Calculated properties

Measurements on Sr2CrOsO6 (R-3) find an ordered moment of 2.03 μB (for Cr, 2 K, neutron powder diffraction) and a saturation moment per atom of 0.022 μB (polycrystal, 4.5 K, vibrating-sample magnetometry up to 35 T).
Q: What does r2SCAN+U give for Sr2CrOsO6 (I4/m)?
A: The largest atomic magnetic moment is 2.28 μ_B, the saturation magnetic polarisation J_s is 0.00 T and the energy gain of the FM state over the most stable alternative spin configuration is -232.2 meV per magnetic atom.

Task: estimate the r2SCAN+rVV10 result for a (0001) slab of hexagonal ordered MoSe0.5S1.5 (P-6m2) (terminated by S over Mo, S and Se, from the bulk band edges).
Answer: surface ionization potential 5.4 eV

Q: What does r2SCAN give for orthorhombic ScAgSrSe2S (Cmcm)?
A: The energy above the convex hull is 68 meV atom⁻¹, the crystal binding energy relative to isolated atoms is 4.43 eV/atom and the density is 5.16 g/cm³.

Task: estimate the r2SCAN+rVV10 result for YNi2(111) on NbB2(10-11).
Answer: work of separation per unit area 3.26 J/m² and minimum atom–atom distance between film and substrate 2.00 angstrom

Task: estimate the r2SCAN result for Ca2Cu3P4 (Ibam).
Answer: K_0 86 GPa

Task: estimate the r2SCAN result for BaLa4 (I4/mmm).
Answer: heat of formation 0.0 eV/atom

Task: estimate the r2SCAN result for tetragonal LuB2C2 (P4/mbm).
Answer: heat of formation -0.5 eV/atom

Experiment gives ZrGeTe4 (Cmc21) a = 3.986, b = 15.95, c = 11.021 Å (orthorhombic layered, single crystal XRD, on the paper's own axes).
Task: estimate the rev-vdW-DF2 result for orthorhombic ZrGeTe4 (Cmc2_1).
Answer: lattice constant a 4.000 angstrom, b-axis lattice constant 16.063 angstrom and cell parameter along the c axis 11.058 angstrom

Task: estimate the PBEsol result for the (11-20) surface of InGeTe2 (R-3m) (6.4 Å film).
Answer: mean density of states in a window of roughly ±0.2 eV centred on E_F 0.328 states/eV per atom

Q: What does r2SCAN shifted to the HSE06 gap give for orthorhombic CaCrO4·H2O (Pbca)?
A: The zero-frequency electronic refractive index is 1.94, the electronic dielectric constant is 3.76, the n(589 nm) is 2.01, the optical birefringence (λ → ∞) is 0.063, the birefringence Δn at 589 nm is 0.068 and the reciprocal dispersive power is 19.

Q: What does r2SCAN give for hexagonal Sn3Au2Sc3 (P-62m)?
A: The absorption cross section per unit volume of a small sphere in water from 400 to 700 nm is 15 μm²/μm³ and the absorption cross section per unit volume of a small sphere in water from 700 to 1350 nm is 4.9 μm²/μm³.

Q: What does r2SCAN give for orthorhombic ordered Zn0.25Cd0.75Se0.25Te0.75 (Amm2)?
A: The directional harmonic mean hole mass ⟨1/m_h*⟩⁻¹ is 0.223 m_0.

Task: estimate the r2SCAN+rVV10 result for K2CoS2 (Ibam).
Answer: shear modulus μ 12.8 GPa, modulus of elasticity 33.8 GPa, Poisson coefficient 0.32, density 2.67 g/cm³, bulk modulus under hydrostatic loading 31.6 GPa and A^U 1.2

Q: What does phonons alone in r2SCAN, at 300 K give for L12 AlCu3 (Pm-3m)?
A: The conduction-electron mean free path at 300 K calculated with r2SCAN plus any correction for spin-orbit interaction is 18.6 nm and the intrinsic (phonon-limited) resistivity ρ_e-ph at T = 300 K (r²SCAN plus SOC correction, if any) is 3.99 μΩ·cm.

Q: What does r2SCAN give for orthorhombic AlInCa2O5 (Cmc2_1)?
A: The shear modulus μ is 62.6 GPa, the modulus of elasticity is 156 GPa, the Poisson coefficient is 0.25, the density is 4.61 g/cm³, the bulk modulus under hydrostatic loading is 83.7 GPa and the A^U is 1.8.

Task: estimate the r2SCAN result for orthorhombic IrTmGe (Pnma).
Answer: shear modulus μ 74.8 GPa, modulus of elasticity 193 GPa, Poisson coefficient 0.29, density 13.3 g/cm³, bulk modulus under hydrostatic loading 153 GPa and A^U 0.29